Computed values

Compound; Symmetry; Case; experimental value; Method; Remark; Result
rhombohedral ordered Cs₀.₅K₀.₅NbO₃; R3m; -; -; MACE-MPA-0 (machine-learned potential); doubtful: the cell is unstable against strain in DFT; "elastic modulus C11 151.4 GPa; elastic modulus C12 54.51 GPa; elastic modulus C13 25.88 GPa; elastic modulus C33 169.4 GPa; elastic modulus C44 14.48 GPa"
fcc Sr; -; -; C11 = 17 GPa (from measured phonon spectra), C12 = 9.9 GPa (single crystal, 298 K), C44 = 9.9 GPa (from measured phonon spectra); r²SCAN+rVV10; from a calculation that gave no moduli; "elastic modulus C11 11.9 GPa; elastic modulus C12 11.5 GPa; elastic modulus C13 11.5 GPa; elastic modulus C33 11.9 GPa; elastic modulus C44 13.0 GPa; elastic modulus C66 13.0 GPa"
tetragonal ordered Cs₀.₅Li₀.₅GaS₂; I4̄; -; -; PET-OMAD-S (machine-learned potential); doubtful: the cell is unstable against strain in DFT; "elastic modulus C11 54.42 GPa; elastic modulus C12 25.14 GPa; elastic modulus C13 25.44 GPa; elastic modulus C33 34.68 GPa; elastic modulus C44 -51.45 GPa"
Ni2AgCuIn2; P-6m2; -; -; PBEsol; doubtful: the cell is unstable against strain in DFT; "elastic modulus C11 153.5 GPa; elastic modulus C12 203.2 GPa; elastic modulus C13 50.69 GPa; elastic modulus C33 263.1 GPa; elastic modulus C44 14.64 GPa"
tetragonal BiSbO₄; I4₁/a; -; -; SG4; doubtful: the cell is unstable against strain in DFT; "elastic modulus C11 177.8 GPa; elastic modulus C12 165.9 GPa; elastic modulus C13 76.22 GPa; elastic modulus C33 161.7 GPa; elastic modulus C44 18.27 GPa"
cubic LaC₂; Fm3̄m; with the lattice vectors of LaN₂; -; MACE-MPA-0 (machine-learned potential); -; "elastic modulus C11 44.01 GPa; elastic modulus C12 77.54 GPa; elastic modulus C44 -2176 GPa"
Pd3Pt2Fe3; R-3m; -; -; MACE-MPA-0 (machine-learned potential); not the ground state; "elastic modulus C11 267.6 GPa; elastic modulus C12 170.9 GPa; elastic modulus C13 115.1 GPa; elastic modulus C33 282.2 GPa; elastic modulus C44 23.51 GPa"
orthorhombic CrBaO₄; Pnma; -; -; HSEsol; from a calculation that gave no moduli; "elastic modulus C11 95.6 GPa; elastic modulus C12 47.6 GPa; elastic modulus C13 42.7 GPa; elastic modulus C33 113 GPa; elastic modulus C44 -2.8 GPa; elastic modulus C66 16.0 GPa"
orthorhombic Fe₂MgO₄; Imma; -; -; rVV10; in the model cell's axes, which needn't be the real crystal's; "elastic modulus C11 242 GPa; elastic modulus C12 98.5 GPa; elastic modulus C13 102 GPa; elastic modulus C33 211 GPa; elastic modulus C44 85.8 GPa; elastic modulus C66 50.7 GPa"
rhombohedral Ru₂GeO; R3m; -; -; PBEsol; doubtful: the cell is unstable against strain in DFT; "elastic modulus C11 294.5 GPa; elastic modulus C12 143.0 GPa; elastic modulus C13 48.62 GPa; elastic modulus C33 79.11 GPa; elastic modulus C44 -156.0 GPa"
ZrTiW2Si2; P4mm; -; -; PBEsol; doubtful: the cell is unstable against strain in DFT; "elastic modulus C11 203.2 GPa; elastic modulus C12 270.8 GPa; elastic modulus C13 101.0 GPa; elastic modulus C33 383.1 GPa; elastic modulus C44 69.94 GPa"